Calculated properties

formula	symmetry	case	observed	method	remark	result
GaN(0001) with a Ru2Si overlayer	-	-	-	r²SCAN	-	areal energy density of the interface 1.89 J m⁻²
film of monoclinic Pt6Si5(001) on tetragonal SrAu2O4(100)	-	-	-	r²SCAN+rVV10	-	minimum atom–atom distance between film and substrate 1.62 angstrom; potential step due to the interface dipole -0.63 eV
rock-salt YN	Fm-3m, No. 225	-	-	strained cells' stresses (r²SCAN)	-	longitudinal elastic constant supplied to AMSET 341 GPa
Tl2ZnGeSe4	I-42m, No. 121	-	-	r²SCAN+rVV10	-	Vzz(Ge) -0.85 ×10²¹ V/m²; η of the EFG at Ge 0.00; unsigned quadrupole coupling constant (QCC) of Ge 4.01 MHz; highest nuclear quadrupole resonance frequency of germanium 0.669 MHz; Vzz(Se) 28.2 ×10²¹ V/m²; η of the EFG at Se 0.34
Sc2CoCu2	I4/mmm, No. 139	-	-	r²SCAN	-	magnetic polarization J 0.050 T; electron spin polarisation at εF 16 %
Ba(AsF6)2	P1	-	-	r²SCAN and r²SCAN+rVV10	-	total (electronic + ionic) dielectric constant 4.5
CoPtCu2 (100)	I-4m2, No. 119	thickness t = 5.5 Å	-	GGA-PBEsol	-	workfunction 4.99 eV
molysite (FeCl3)	-	for T = 300 K	-	r²SCAN+U+rVV10	-	median MFP of heat-carrying phonons 22 nm; median speed of heat-carrying phonons 2.3 km s⁻¹; median relaxation time τ of the heat carriers 7.8 ps
NaTa11B4Bi2	Pmm2, No. 25	-	-	r²SCAN	-	incompressibility 126 GPa
orthorhombic LaScO3	Pnma	-	band gap 6.0 eV (onset of optical conductivity)	r²SCAN	-	calculated band gap 4.50 eV
a-Hf20.9Sr18.6O60.5	-	-	-	r²SCAN+rVV10	a learned potential made the glass; this method failed its lab check; its conductivities tend to be low	thermal conductivity (Allen-Feldman, 600 K) 0.743 W/(m K)
α-Ag3VO4	-	-	-	DD-r²SCANH with spin-orbit coupling	-	calculated band gap 2.41 eV
In4AuSb2As3	Imm2, No. 44	-	-	r²SCAN	-	calculated band gap 0.00 eV
pyrite-type MgO2	-	-	formation enthalpy -148.9 kcal/mol (298 K)	MACE-MPA-0+D3(BJ) (machine-learned potential)	-	enthalpy of formation -1.93 eV/atom
AgAlSnTe4	I-4, No. 82	-	-	r²SCAN+rVV10 and r²SCAN	signs depend on the cell's orientation	d14 3.8 pC/N; d15 2.7 pC/N; d31 5.2 pC/N; d36 10.7 pC/N
Y2Co3Ge	P63/mmc, No. 194	-	-	r²SCAN	-	site-projected magnetic moment of Y -0.27 μ_B; site-projected magnetic moment of Co 1.67 μ_B
Mg3BN3	P4/mmm, No. 123	-	Mg3BN3 (P63/mmc): volume 12.46 Å³/atom (diffraction)	r²SCAN	-	V/N 10.7 Å³ per atom
UCo3Si2	C2/m	(001) surface	-	r²SCAN+rVV10	-	workfunction 3.64 eV
Co3Ni	P63/mmc, No. 194	-	-	MEAM (force field)	-	V/N 11.0 Å³ per atom
NaAu2Sb2	C2/m	-	-	r²SCAN+rVV10	-	Im ε_inter at ħω = 0.5 eV 26; Im ε_inter at ħω = 0.75 eV 23; Im ε_inter at ħω = 1 eV 14; Im ε_inter at ħω = 1.25 eV 11; Im ε_inter at ħω = 1.5 eV 13; Im ε_inter at ħω = 2 eV 17
TaW3S2Se6	P-6m2, No. 187	Sb(Se) defect (site 2 of 3), 16.7% Sb substitution	-	rev-vdW-DF2	-	electronic DOS in a window of about ±0.4 eV centered on the Fermi energy 0.369 states/eV per atom
FeNi5Al2	Pbam	-	-	r²SCAN	-	calculated band gap 0.00 eV
Nd5Co21B4	P6/mmm, No. 191	-	-	r²SCAN	-	local magnetic moment on B excluding 4f moments -0.08 μ_B
PbPo	Fm-3m	-	-	HSE06+D3	-	enthalpy of formation -0.29 eV/atom